First-principles data

Compound  Symmetry  Case  measured  Method  Remark  Result
trigonal CdZn3S4  P3m1  -  Cd0.25Zn0.75S (alloy, P63mc): band gap 3.2 eV (film, optical absorption)  HSE06  -  computed direct gap E_g^dir 2.74 eV
tetragonal BaTiCuAs2  I-4m2  -  -  r2SCAN  -  imaginary part of the interband dielectric function at 3 eV 11; imaginary part of the interband dielectric function at 5 eV 9.8
Ti2IrCu  Cmcm  -  -  r2SCAN  -  Ti-3d N(E_F) per eV per Ti atom 0.74; Ir-5d N(E_F) per eV per Ir atom 0.15; Cu-3d N(E_F) per eV per Cu atom 0.13
hexagonal Li4MnO3  P63/mmc  -  -  r2SCAN+U  -  atomic volume 9.5 Å³ per atom
NZP-type CaTi4(PO4)6  -  -  -  HSE06  -  computed direct gap E_g^dir 4.64 eV; computed band-gap energy (incl. SOC) 4.64 eV
inverse spinel NiMn2O4  Imma  neutral V_O (next to 2 Mn and 2 Ni), pure-element reservoirs, 28-atom supercell  -  BLYP  doubtful: it includes the strain energy of another functional's geometry  E_form 3.22 eV
tetragonal MgC2  P42/mnm  -  -  DD-r2SCANH  -  computed widest band gap in the vicinity of the Fermi level 4.795 eV; computed energy gap between occupied and unoccupied states 4.795 eV
cubic CdLaAuGa  F-43m  -  -  PET-OMat-S (machine-learned potential)  -  compression modulus 61 GPa